Computed values

r²SCAN run on BiNbO4 [Pnna] finished: r²SCAN bandgap excluding SOC = 3.47 eV [lab value: optical gap = 3.08 eV (at an unstated temperature, by diffuse reflectance, on a polycrystal)]
r²SCAN run on monoclinic KNaScF5 [No. 15] finished: r²SCAN bandgap excluding SOC = 7.37 eV
r²SCAN run on monoclinic KAgYBr5 [No. 15] finished: r²SCAN bandgap excluding SOC = 3.53 eV
r²SCAN run on orthorhombic LiAgHgBr4 [No. 74] finished: r²SCAN bandgap excluding SOC = 1.14 eV
r²SCAN run on triclinic C36H30Ge2O2 [No. 2] finished: r²SCAN bandgap excluding SOC = 3.67 eV
r²SCAN run on tetragonal mercury indium selenide [No. 82] finished: r²SCAN bandgap excluding SOC = 1.04 eV [lab value: band gap = 1.45 eV]
r²SCAN run on monoclinic LiOH·H2O [No. 12] finished: r²SCAN bandgap excluding SOC = 5.56 eV
r²SCAN run on orthorhombic Tl5NbS4Cl2 [No. 38] finished: r²SCAN bandgap excluding SOC = 1.98 eV